{"compound": "NdRu2Ge2", "space_group": "I4/mmm", "method": "DFT (r2SCAN)", "average interband dielectric loss factor ε″ over the 800–2500 nm band": 20}
{"compound": "MnO₄Pd", "system": "F substitutional on O (next to 2 Mn and 1 Pd) in a sheet, 1 in 24", "method": "DFT (r2SCAN)", "remark": "not the ground state", "CBM depth below vacuum [eV]": 6.54}
{"compound": "NiZr₄", "space_group": "P-1, #2", "method": "DFT (r2SCAN)", "elastic tensor component C44 [GPa]": 30.5, "elastic tensor component C55 [GPa]": 26.9, "elastic tensor component C66 [GPa]": 28.8, "elastic tensor component C14 [GPa]": 1.2, "elastic tensor component C15 [GPa]": -0.6, "elastic tensor component C16 [GPa]": -4.8}
{"compound": "SrCaGa2Si2", "space_group": "P63/mmc", "method": "DFT (r2SCAN)", "ε″ (interband, 3 eV)": 12, "ε″ (interband, 5 eV)": 7.3}
{"compound": "Ca2MgPt3Ge4", "space_group": "P-4m2", "method": "DFT (r2SCAN)", "CIE L*": 78, "color coordinate a*": 0.00, "CIELAB b*": 20, "C* (CIELAB color)": 20}
{"compound": "SbSi₂Ti₈", "space_group": "C2/m, #12", "method": "DFT (r2SCAN)", "E_form [eV atom⁻¹]": -0.47}
{"compound": "Fr₂PdPo₂", "space_group": "Immm, #71", "method": "r²SCAN shifted to the HSE06 gap+SOC", "calculated energy difference ΔE (absorption onset minus band gap) [eV]": 0.92, "direct-transition absorption onset at α = 10 × 10⁴ cm⁻¹ [eV]": 1.38, "linear absorption coefficient (direct transitions, 589 nm) [per μm]": 33, "ideal solar conversion efficiency of a 0.5 micron thick PV cell without phonon-assisted absorption [%]": 2.8}
{"compound": "TiAl3-type Pd₃Ta", "system": "+3% biaxial strain in the (001) plane", "method": "hybrid DFT (HSE06)", "calculated energy gap [eV]": 0.00}
{"compound": "Hf6IrBi2", "space_group": "P-62m", "method": "DFT (r2SCAN)", "Bi 6p electron count per atom (filled states)": 3.6, "centre of gravity of the occupied Bi 6p states with respect to the Fermi energy [eV]": -3.91}
{"compound": "O₁₀Pb₂Ta₃Tl", "space_group": "P4/mmm, #123", "method": "r²SCAN+SOC", "spin splitting ΔE_VB [meV]": 0.00, "linear-in-k valence-band spin-splitting parameter [eV Å]": 0.00, "conduction-electron spin splitting [meV]": 0.00, "spin-splitting parameter α of the conduction band [eV Å]": 0.00}
{"compound": "LaRhGa3", "space_group": "I4mm", "system": "neutral La-on-Ga antisite (5-fold site), 25-atom cell, from the pure elements", "method": "PET-OMat-S (machine-learned potential)", "formation energy [eV]": 1.18}
{"compound": "GeRhSe₄", "space_group": "C2/m, #12", "method": "r²SCAN+rVV10", "intensity reflection coefficient at 450 nm [%]": 49, "intensity reflection coefficient at 550 nm [%]": 48, "intensity reflection coefficient at 633 nm [%]": 48, "intensity reflection coefficient at 650 nm [%]": 48}
{"compound": "MnScSn", "space_group": "P-62m, #189", "method": "DFT (r2SCAN)", "electronic DOS at the Fermi energy [per eV per atom]": 0.66}
{"compound": "At₆Fr₂GdK", "space_group": "Fm-3m, #225", "method": "r²SCAN+rVV10", "E_form [eV atom⁻¹]": -1.43}
{"compound": "F₆FrW", "space_group": "C2/c, #15", "method": "r²SCAN+U shifted to the HSE06 gap", "calculated energy difference ΔE (absorption onset minus band gap) [eV]": 3.90, "direct-transition absorption onset at α = 10 × 10⁴ cm⁻¹ [eV]": 6.35, "linear absorption coefficient (direct transitions, 589 nm) [per μm]": 0.00, "ideal solar conversion efficiency of a 0.5 micron thick PV cell without phonon-assisted absorption [%]": 0.7}
{"compound": "EuSbSc", "space_group": "I4/mmm, #139", "method": "r²SCAN+rVV10", "calculated energy gap [eV]": 0.00}
{"compound": "Hf₂MnO₉Sr₃", "space_group": "P-3m1, #164", "method": "r²SCAN+U", "m_e* (DOS) [mₑ]": 11, "N_c at 300 K [per cm³]": 8.6e+20, "energy offset of the next same-spin conduction band [eV]": 0.00, "hole effective mass m_h* [mₑ]": 2.1, "density of states effective mass of holes [mₑ]": 5.3, "effective valence band density of states (300 K) [per cm³]": 3.1e+20}
{"compound": "HfSiS₀.₇₅Se₀.₂₅", "space_group": "P4/nmm, #129", "system": "randomly mixed alloy", "method": "r²SCAN+rVV10", "mean atomic volume [Å3/atom]": 16.9}
{"compound": "Al₃Y₂Zn₅", "space_group": "P-4m2, #115", "method": "DFT (r2SCAN)", "E_form [eV atom⁻¹]": -0.38}
{"compound": "La₄NiTe", "space_group": "P2₁/m, #11", "method": "DFT (r2SCAN)", "net magnetic moment μ [Bohr magnetons per atom]": 0.00}
{"compound": "Pd5Ag", "space_group": "C2/m", "system": "-2% biaxial strain in the (001) plane", "method": "DFT (r2SCAN)", "mean atomic volume [Å3/atom]": 14.9}
{"compound": "MgSnSb2", "space_group": "I-42d", "method": "optB86b-vdW", "calculated widest band gap in the vicinity of the Fermi level [eV]": 0.318, "calculated occupied-unoccupied gap [eV]": 0.318}
{"compound": "beta-SeTi₂", "method": "DFT (r2SCAN)", "nearest-neighbour Ti–Se distance [Å]": 2.52}
{"compound": "Bi₂Br₅Cl(012) surface", "space_group": "Pm, #6", "method": "r²SCAN+rVV10", "specific surface energy [J m⁻²]": 0.19}
{"compound": "CrF₆MgTl₂", "space_group": "I4/mmm, #139", "method": "r²SCAN+U shifted to the HSE06 gap", "real part of the refractive index at 589 nm with the electric field perpendicular to c": 1.78, "index of refraction along c at a wavelength of 589 nm": 1.80}
{"compound": "GeW₃", "space_group": "Pm-3n, #223", "method": "PET-MAD-S 1.6 (machine-learned potential)", "E_form [eV atom⁻¹]": 0.15}
{"compound": "Mo₅Si₃(110)/LuMg(100) stack", "method": "r²SCAN+rVV10", "work of interfacial separation [J m⁻²]": 3.36, "minimum atom–atom distance between film and substrate [Å]": 2.67, "CPD [eV]": 1.63}
{"compound": "Cl₈Mn₂SbTl", "space_group": "C2/m, #12", "method": "r²SCAN+U+rVV10 shifted to the HSE06 gap", "refractive index at 589 nm for light polarized along b": 2.04, "refractive index at 589 nm nearly normal to the bc plane": 2.06, "589 nm refractive index for polarization 5° off the c-axis": 2.09}
{"compound": "Pd₂SnTe", "space_group": "P2₁/c, #14", "method": "DFT (r2SCAN)", "average Bader charge of Pd [e]": -0.36, "average Bader charge of Sn [e]": 0.68, "average Bader charge of Te [e]": 0.05}
{"compound": "single-layer GeSe/Co(0001)", "method": "r²SCAN+rVV10", "remark": "the sheet didn't stay whole", "work of adhesion W_adh for rigid separation [J m⁻²]": 2.661, "vertical distance between the monolayer and the surface [Å]": 2.05, "contact work function [eV]": 5.030, "sheet-induced vacuum level shift [eV]": -0.484}
{"compound": "N₄WZn₃", "space_group": "I-42m, #121", "method": "hybrid DFT (HSE06)", "calculated energy gap [eV]": 3.32, "lab value": "N4WZn3 (Pmn21): band gap 4.0 eV (powder, diffuse reflectance)"}
{"compound": "YPd", "space_group": "Cmcm", "system": "-2.4% uniaxial strain along [010]", "method": "DFT (PBEsol)", "lowest Γ-point phonon frequency excluding acoustic modes (imaginary reported as negative) [cm^-1]": 94.67}